Simulation summary

crystal	symmetry	theory	result	measured
intermetallic La$_2$PdGa$_2$	C2/m, #12	DFT (r2SCAN)	distance to the convex hull 49 meV per atom; cohesive energy E$_c$ 4.31 eV atom⁻¹; N(E$_F$) 0.64 per eV per atom; unrenormalised electronic heat capacity coefficient 7.60 mJ/(mol K²); ρ$_{calc}$ 6.94 g/cc	-
intermetallic YNi$_4$Ag	F$\bar{4}$3m, #216	DFT (r2SCAN)	distance to the convex hull 27 meV per atom; cohesive energy E$_c$ 4.51 eV atom⁻¹; N(E$_F$) 0.76 per eV per atom; unrenormalised electronic heat capacity coefficient 10.74 mJ/(mol K²); ρ$_{calc}$ 8.62 g/cc	-
intermetallic V$_2$FePt	P4/mmm, #123	DFT (r2SCAN)	distance to the convex hull 185 meV per atom; cohesive energy E$_c$ 5.17 eV atom⁻¹; N(E$_F$) 0.70 per eV per atom; unrenormalised electronic heat capacity coefficient 6.64 mJ/(mol K²); ρ$_{calc}$ 11.27 g/cc; ΔE$_f$ with SOC -0.241 eV atom⁻¹	-
intermetallic Ba$_4$PtAg	C2/c, #15	r2SCAN+rVV10	distance to the convex hull 65 meV per atom; cohesive energy E$_c$ 3.40 eV atom⁻¹; N(E$_F$) 0.79 per eV per atom; unrenormalised electronic heat capacity coefficient 11.22 mJ/(mol K²); ρ$_{calc}$ 5.06 g/cc; ΔE$_f$ with SOC -0.348 eV atom⁻¹	-
intermetallic La$_2$CuGa$_3$	Pmm2, #25	DFT (r2SCAN)	distance to the convex hull 29 meV per atom; cohesive energy E$_c$ 4.01 eV atom⁻¹; N(E$_F$) 0.81 per eV per atom; unrenormalised electronic heat capacity coefficient 11.40 mJ/(mol K²); ρ$_{calc}$ 6.51 g/cc	-
zirconium gold indium carbide Zr$_4$AuInC$_2$	P$\bar{6}$m2, #187	DFT (r2SCAN)	distance to the convex hull 51 meV per atom; cohesive energy E$_c$ 6.27 eV atom⁻¹; N(E$_F$) 0.50 per eV per atom; unrenormalised electronic heat capacity coefficient 9.36 mJ/(mol K²); ρ$_{calc}$ 8.21 g/cc; ΔE$_f$ with SOC -0.797 eV atom⁻¹	-
gold tin telluride AuSnTe	P3m1, #156	r2SCAN+rVV10	distance to the convex hull 28 meV per atom; cohesive energy E$_c$ 3.43 eV atom⁻¹; N(E$_F$) 0.37 per eV per atom; unrenormalised electronic heat capacity coefficient 2.61 mJ/(mol K²); ρ$_{calc}$ 9.73 g/cc; ΔE$_f$ with SOC -0.163 eV atom⁻¹	-
intermetallic HfCoPdGa	F$\bar{4}$3m, #216	DFT (r2SCAN)	distance to the convex hull 52 meV per atom; cohesive energy E$_c$ 5.07 eV atom⁻¹; N(E$_F$) 0.33 per eV per atom; unrenormalised electronic heat capacity coefficient 3.08 mJ/(mol K²); ρ$_{calc}$ 11.32 g/cc; ΔE$_f$ with SOC -0.565 eV atom⁻¹	-
intermetallic RhPdPt$_6$	P4/mmm, #123	DFT (r2SCAN)	distance to the convex hull 0.0 meV per atom; cohesive energy E$_c$ 5.49 eV atom⁻¹; N(E$_F$) 1.17 per eV per atom; unrenormalised electronic heat capacity coefficient 22.00 mJ/(mol K²); ρ$_{calc}$ 18.96 g/cc; ΔE$_f$ with SOC -0.032 eV atom⁻¹	-
zirconium nitride Zr$_3$N	R$\bar{3}$c, #167	DFT (r2SCAN)	distance to the convex hull 13 meV per atom; cohesive energy E$_c$ 6.49 eV atom⁻¹; N(E$_F$) 0.78 per eV per atom; unrenormalised electronic heat capacity coefficient 7.36 mJ/(mol K²); ρ$_{calc}$ 6.55 g/cc	-
scandium indium selenide ScIn$_2$Se$_4$	R$\bar{3}$m, #166	r2SCAN+rVV10	distance to the convex hull 107 meV per atom; cohesive energy E$_c$ 3.93 eV atom⁻¹; N(E$_F$) 0.53 per eV per atom; unrenormalised electronic heat capacity coefficient 8.68 mJ/(mol K²); ρ$_{calc}$ 5.12 g/cc	-
Pu$_2$OCl$_3$	C2/m, #12	DFT (r2SCAN)	distance to the convex hull 7 meV per atom; cohesive energy E$_c$ 4.91 eV atom⁻¹; N(E$_F$) 0.74 per eV per atom; unrenormalised electronic heat capacity coefficient 10.44 mJ/(mol K²); ρ$_{calc}$ 6.90 g/cc; ΔE$_f$ with SOC -2.657 eV atom⁻¹	-
AgInTe2	R3m	r2SCAN+rVV10	distance to the convex hull 63 meV per atom; cohesive energy E$_c$ 2.97 eV atom⁻¹; N(E$_F$) 0.13 per eV per atom; unrenormalised electronic heat capacity coefficient 1.20 mJ/(mol K²); ρ$_{calc}$ 5.91 g/cc; ΔE$_f$ with SOC -0.259 eV atom⁻¹	AgInTe2 (I-42d): cohesive energy 2.68 eV per atom (mass spectrometry); AgInTe2 (chalcopyrite, I-42d): density 6.12 g/cm³ (X-ray); AgInTe2 (I-42d): formation enthalpy -115.1 kJ/mol (powder, 298 K, solid-state EMF at 420-489 K)
La2Cu4Ge3Si	P-4m2	DFT (r2SCAN)	distance to the convex hull 45 meV per atom; cohesive energy E$_c$ 4.53 eV atom⁻¹; N(E$_F$) 0.35 per eV per atom; unrenormalised electronic heat capacity coefficient 8.1 mJ/(mol K²); ρ$_{calc}$ 7.25 g/cc	-
magnesium iron germanide Mg$_2$FeGe$_2$	C2/m, #12	DFT (r2SCAN)	distance to the convex hull 125 meV per atom; cohesive energy E$_c$ 3.27 eV atom⁻¹; N(E$_F$) 0.31 per eV per atom; unrenormalised electronic heat capacity coefficient 3.60 mJ/(mol K²); ρ$_{calc}$ 4.74 g/cc	-
intermetallic La$_2$FeRu$_2$	Immm, #71	DFT (r2SCAN)	distance to the convex hull 61 meV per atom; cohesive energy E$_c$ 5.16 eV atom⁻¹; N(E$_F$) 0.48 per eV per atom; unrenormalised electronic heat capacity coefficient 5.60 mJ/(mol K²); ρ$_{calc}$ 8.40 g/cc	-